Calculated properties

DFT (r2SCAN) run on monoclinic LaIrSi [No. 14] finished: energy above the hull (EAH) = 53 meV/atom, energy of cohesion = 6.29 eV atom⁻¹, total density of states (TDOS) at EF = 0.35 per eV per atom, bare Sommerfeld coefficient = 2.49 mJ/(mol K²), theoretical density = 9.13 g/cm3, formation energy E_f calculated with spin–orbit coupling (SOC) = -1.036 eV atom⁻¹; vs experiment: LaIrSi (P213): Sommerfeld coefficient 2.799 mJ/(mol K²) (at a low temperature, from the heat capacity, on a polycrystal)
DFT (r2SCAN) run on rhombohedral Zr2TaMo3 [No. 166] finished: energy above the hull (EAH) = 0.0 meV/atom, energy of cohesion = 6.17 eV atom⁻¹, total density of states (TDOS) at EF = 0.60 per eV per atom, bare Sommerfeld coefficient = 8.52 mJ/(mol K²), theoretical density = 9.62 g/cm3, formation energy E_f calculated with spin–orbit coupling (SOC) = -0.136 eV atom⁻¹